an optimally tuned hybrid with spin-orbit coupling gives chalcopyrite CuAlSe2 (on the r2SCAN structure) a calculated energy gap of 2.56 eV. In experiments on it, the band gap is 2.65 eV. r²SCAN gives trigonal Fe3Ru3Ag (P3m1) a D_calc of 10.13 g/cm3, an E_hull (compound itself excluded from the hull) of 172 meV per atom, a cohesive energy Ec of 4.94 eV atom⁻¹ and a density of states at the Fermi level of 0.78 per eV per atom. r2SCAN shifted to the HSE06 gap gives rhombohedral Ti4Fe8GeSi3 (R-3m) a refractive index extrapolated to infinite wavelength of 4.30, an optical dielectric constant of 18.5, a n(589 nm) of 5.26, a birefringence Δn at long wavelengths of 0.001, a birefringence at 589 nm of 0.014 and an absorption threshold for vertical transitions at α = 1 μm⁻¹ of 1.99 eV. PBEsol+D3 gives orthorhombic Cd2HgSeTe2(010) (Cmc2_1) (3.9 Å film) (remark: doubtful: it includes the strain energy of another functional's geometry) a specific surface energy of 0.37 J/m2. r2SCAN+rVV10 gives Y6CTe5 (C2/m) an interband imaginary permittivity ε″ at 0.5 eV of 18, an interband imaginary permittivity ε″ at 0.75 eV of 5.0, an interband imaginary permittivity ε″ at 1 eV of 5.3, an interband imaginary permittivity ε″ at 1.25 eV of 12, an interband imaginary permittivity ε″ at 1.5 eV of 6.5 and an interband imaginary permittivity ε″ at 2 eV of 3.7. r²SCAN predicts that monoclinic CdZn2S3 (Cc) has a Pugh's ductility index (B/G) of 2.57, a longitudinal sound velocity vL of 4.97 km s⁻¹, a sound velocity vT (shear mode) of 2.51 km s⁻¹, a mean sound velocity vm of 2.82 km s⁻¹, a TD of 303 K and a minimum lattice thermal conductivity κ_min of 0.72 W m⁻¹ K⁻¹. OFR2 predicts that monoclinic SrS4 (C2/c) (remark: doubtful: it includes the strain energy of another functional's geometry) has an E_form of -0.76 eV atom⁻¹. r2SCAN+rVV10 with HSE06 band edges gives a vacancy on the O sublattice in orthorhombic Te2SeO7 (Pmn2_1) (site 4b at 0.16 0.43 0.24, in equilibrium with the phases into which the crystal would decompose) a defect formation energy of the +2 charge state for EF at the valence band edge of -1.82 eV.